Rb3Al2H3F6 in P63/m by G₀W₀@r2SCAN -> calculated fundamental band gap from G₀W₀ 7.69 eV
orthorhombic CsYMgSe$_{3}$ in Cmcm, No. 63 by G₀W₀@r2SCAN -> calculated fundamental band gap from G₀W₀ 4.21 eV
SrAl2O4 in P21, atoms: as cut by G₀W₀@r2SCAN -> calculated fundamental band gap from G₀W₀ 7.39 eV; vs experiment: band gap = 6.5 eV
orthorhombic CdGaSbTe in Pmn2$_{1}$, No. 31 by G₀W₀@r2SCAN -> calculated fundamental band gap from G₀W₀ 1.08 eV
orthorhombic ScAsTe in Pnma, No. 62 by G₀W₀@r2SCAN -> calculated fundamental band gap from G₀W₀ 0.62 eV
orthorhombic ordered GeTe$_{0.25}$S$_{0.75}$ in Pmn2$_{1}$, No. 31 by G₀W₀@r2SCAN -> calculated fundamental band gap from G₀W₀ 1.00 eV